We ran r²SCAN+rVV10 on chromium niobium sulfide (CrNb$_{2}$S$_{6}$) (space group C2/m) and found that its enthalpy of formation is -1.1 eV atom⁻¹.
When Mn$_{2}$FeIr$_{2}$CoAlGa (space group P-4m2) ((2+2) SL) is calculated with PET-OMat-S (machine-learned potential), the bulk modulus K is 189 GPa.
We ran r²SCAN on Y2FeNi9 (space group Cmmm) and found that its atomic volume is 13 Å³/atom.
We ran r²SCAN with HSE06 band edges on an As$_{\mathrm{S}}$ center in pyrite-type RuS$_{2}$ (growth conditions most conducive to defect formation) (remark: further charges may be stable) and found that its E$_{form}$ (E$_{F}$ at midgap) is 1.18 eV.
We ran r²SCAN+SOC on LuAl intermetallic (space group Pm-3m) (-0.8% uniaxial strain parallel to [001]) and found that its calculated band gap E$_{g}$ is 0.0 eV.
When cesium copper zirconium selenide (CsCuZrSe$_{3}$) (space group Cmcm) is calculated with r²SCAN + SOC (remark: The undoped crystal's own electrons and holes change the coefficient by 10 μV/K or more up to 10¹⁹ per cm³ at 600 K and up to 10¹⁹ at 900 K, and the second set's often at heavier doping and lower temperature too. Those values hang on the gap, and on giving electrons and holes the same relaxation time. r2SCAN usually makes a gap too narrow. HSE06 gives these bands a gap of 0.95 eV), the intrinsic Seebeck coefficient along the a axis at 900 K is -75 uV/K and the thermoelectric power of the undoped crystal parallel to the b axis at 300 K is -23 uV/K.
When calcium chromium arsenide (Ca$_{2}$CrAs$_{3}$) (space group P-1) is calculated with PBEsol, the atomic volume is 22 Å³/atom.
We ran r²SCAN on chromium tungsten nitride (CrWN$_{2}$) (space group Pmm2) and found that its atomic volume is 9 Å³/atom.
We ran r²SCAN+rVV10 on KAgSeCl$_{6}$ (space group P312) and found that its average electron effective mass is 2.60 mₑ.
We ran r²SCAN on Y$_{4}$SiPS$_{2}$ (space group P2/m) and found that its unscreened plasma frequency is 3.89 eV, its Fermi velocity v$_{F}$ (rms) is 7.81 ×10⁵ m/s, its ρλ is 25.4 ×10⁻¹⁶ Ω m², its ω$_{p}$,min is 3.81 eV, its highest plasma frequency ω$_{p}$ in any direction is 3.96 eV and its best-axis ρλ is 24.7 ×10⁻¹⁶ Ω m².
We ran r²SCAN on calcium zirconium oxide (Ca$_{2}$Zr$_{7}$O$_{16}$) (space group R-3) (T = 300 K) and found that its median mean free path of heat-carrying phonons is 31 nm, its median phonon group velocity (heat-carrying modes) is 4.0 km s⁻¹ and its median phonon scattering time for heat-carrying modes is 5.8 ps.
When tantalum-zirconium glass (53 at.% Ta and 47 at.% Zr) is calculated with r²SCAN (remark: a learned potential made the glass; some cells are partly ordered), the density ρ is 11.1 g cm⁻³.
We ran r²SCAN on zirconium iridium boride (ZrIrB$_{4}$) (space group Pbam) and found that its density of states at the Fermi energy is 0.32 per eV per atom.
We ran r²SCAN+rVV10 on francium potassium bromide (FrK$_{5}$Br$_{6}$) (space group C2/m) and found that its energy above the hull (EAH) is 27 meV/atom, its density ρ is 3.31 g cm⁻³ and its ΔE$_{f}$ with SOC is -1.953 eV atom⁻¹.
When C on N's site in Sr2BN2F (space group Pnma) (site 4c at 0.15 0.25 0.93, in the growth that favours it most) is calculated with r²SCAN with HSE06 band edges, the E$_{form}$ (E$_{F}$ at midgap) is 1.40 eV.
We ran PBEsol on radium strontium telluride (Ra$_{3}$SrTe$_{4}$) (space group Cmmm) and found that its ε$_{s}$ is 13.
When YNi$_{4}$Pd$_{8}$ intermetallic (space group I4/mmm) is calculated with r²SCAN, the enthalpy of formation is -0.3 eV atom⁻¹.
When MgTiRhTl intermetallic (space group F-43m) is calculated with PBEsol, the average electron effective mass is 1.26 mₑ.
We ran r²SCAN on VNiRhIr (space group Pmmm) and found that its small-sphere absorption in water over the 400–700 nm range is 6.6 μm²/μm³ and its small-sphere absorption in water over the 700–1350 nm range is 2.1 μm²/μm³.
When La2Ni2Rh (space group Immm) is calculated with r²SCAN, the average atomic basin volume of lanthanum from Bader analysis is 21.5 Å³, the average atomic basin volume of nickel from Bader analysis is 16.3 Å³ and the average atomic basin volume of rhodium from Bader analysis is 22.2 Å³.
When PbPr2Ge2S8 (space group Cc) is calculated with HSE06 (remark: 4f levels left out), the calculated band gap E$_{g}$ is 3.0 eV.
We ran r²SCAN on PdPtCuSn intermetallic (space group F-43m) and found that its interband imaginary permittivity ε″ at 0.5 eV is 45, its interband imaginary permittivity ε″ at 0.75 eV is 11, its interband imaginary permittivity ε″ at 1 eV is 4.5, its interband imaginary permittivity ε″ at 1.25 eV is 2.5, its interband imaginary permittivity ε″ at 1.5 eV is 2.8 and its interband imaginary permittivity ε″ at 2 eV is 7.5.
We ran r²SCAN on zinc phosphide (Zn$_{7}$P$_{10}$) (space group Fdd2) and found that its Raman shift of the strongest line is 428 cm-1, its area percentage of the strongest Raman peak is 27, its Raman efficiency (strongest line) is 3500 ×10⁻⁹ per cm per sr, its Raman efficiency summed over all modes is 13000 ×10⁻⁹ per cm per sr and its average ion-clamped dielectric constant is 12.03.
We ran r²SCAN on Cu$_{2}$TiSn intermetallic (space group Pmmn) and found that its Cu 3d projected DOS at the Fermi level (states/eV per Cu atom) is 0.11, its Ti 3d projected DOS at the Fermi level (states/eV per Ti atom) is 1.64, its Sn 5s projected DOS at the Fermi level (states/eV per Sn atom) is 0.014 and its Sn 5p projected DOS at the Fermi level (states/eV per Sn atom) is 0.18.
We ran r²SCAN on calcite-type GaBO$_{3}$ (space group R-3c) and found that its atomic volume is 9 Å³/atom. Experimentally, it has a volume of 8.53 Å³/atom (100 K, diffraction).
When calcium protactinium plutonium nitride (Ca$_{3}$PaPu$_{2}$N$_{6}$) (space group C2/m) is calculated with r²SCAN, the atomic volume is 15 Å³/atom.
We ran r²SCAN+rVV10 on RbCdBrCl$_{2}$ (space group P4/mmm) and found that its rubidium electric field gradient (V$_{zz}$) is 0.59 ×10²¹ V/m², its EFG asymmetry parameter η at the Rb site is 0.00, its magnitude of C$_{Q}$(Rb) is 1.91 MHz, its highest Rb NQR frequency is 0.954 MHz, its cadmium electric field gradient (V$_{zz}$) is 1.79 ×10²¹ V/m² and its EFG asymmetry parameter η at the Cd site is 0.00.
When an Ag$_{\mathrm{Zn}}^{0}$ center (next to 12 Zn) in HfAgZn$_{14}$ intermetallic (space group Amm2) (relative to the pure elements, supercell of 32 atoms) is calculated with HSE06 (remark: doubtful: it includes the strain energy of another functional's geometry), the formation energy E$_{f}$ is -0.1 eV.
We ran r²SCAN+D3(BJ)-ATM on RbSrCO3F (space group P-6m2) and found that its lowest zone-centre optic mode frequency (negative when imaginary) is 92.43 cm-1, its relative permittivity ε$_{r}$ (electronic contribution, averaged over directions) is 2.321, its long-wavelength index of refraction (isotropic average) is 1.523 and its Δn (n$_{e}$ − n$_{o}$) is -0.104.
We ran r²SCAN+U on Ni$_{2}$FeSbO$_{6}$ (space group R3) and found that its enthalpy of formation is -1.5 eV atom⁻¹.
When Sr2Al2SiO7 (space group P21) is calculated with r²SCAN, the elastic constant C$_{44}$ is 72.8 GPa, the elastic constant C$_{55}$ is 47.7 GPa, the elastic constant C$_{66}$ is 46.7 GPa, the elastic constant C$_{15}$ is -0.5 GPa, the elastic constant C$_{25}$ is -1.6 GPa and the elastic constant C$_{35}$ is 1.5 GPa.
When calcium gallium oxide (Ca$_{2}$Ga$_{2}$O$_{5}$) (space group Ima2) (wavelength: 248, thickness: 2000, diameter: 80, bias: 5, gap: HSE06, bands: semilocal) is calculated with HSE06, with r²SCAN's spin-orbit correction, the calculated energy gap of the photodiode's absorbing layer is 4.03 eV.